Calculated properties

According to r2SCAN+U, CaGa2VO6 (C2/c, monoclinic) has a net magnetic moment of 0.00 μB per atom.
According to DFT-PBEsol, Zn2GeSiP4 (I-4, tetragonal) has a calculated smallest direct gap of 1.288 eV.
According to r2SCAN+U, Ca2FeO3Cl (P4/nmm, tetragonal) has a calculated band gap of 2.82 eV. In the lab, it shows a band gap of 2.19 eV (ellipsometry).
At the r2SCAN+rVV10 shifted to the HSE06 gap level, AsI (C2/m, monoclinic) shows a refractive index at 589 nm (at 7° from c) of 3.21, a refractive index at 589 nm (nearly perpendicular to the bc plane) of 3.79 and a refractive index at 589 nm (along b) of 4.68.
According to r2SCAN+D3(BJ)-ATM, Cu substituting for Li in Li3SrTa4O12 (Im-3) (1 in 6) has a density of states within about 0.4 eV of the Fermi level of 0.141 states/eV per atom.
At the DFT-r2SCAN level, Ag6UF12 (R-3, rhombohedral) shows an electrons per atom (filled shells, Ag 4d) of 9.8, a band centre from the Fermi level (filled shells, Ag 4d) of -1.42 eV, an electrons per atom (filled shells, U 6d) of 1.3, a band centre from the Fermi level (filled shells, U 6d) of -6.15 eV, an electrons per atom (filled shells, U 5f) of 2.5 and a band centre from the Fermi level (filled shells, U 5f) of -3.26 eV.
According to the study of a defect (r2SCAN, against HSE06's band edges), hydrogen in an interstitial position (H_i) in BeZnPo2 (I-42d, tetragonal) has a defect's formation energy in mid-gap, under the growth that favours it of 1.86 eV.
At the r2SCAN+U+rVV10 level, Tl3Mn2Br3Cl4 (Immm, orthorhombic) shows a nearest neighbours (Mn–Cl) of 2.45 Å, a nearest neighbours (Mn–Br) of 2.65 Å, a nearest neighbours (Tl–Cl) of 3.11 Å and a nearest neighbours (Tl–Br) of 3.36 Å.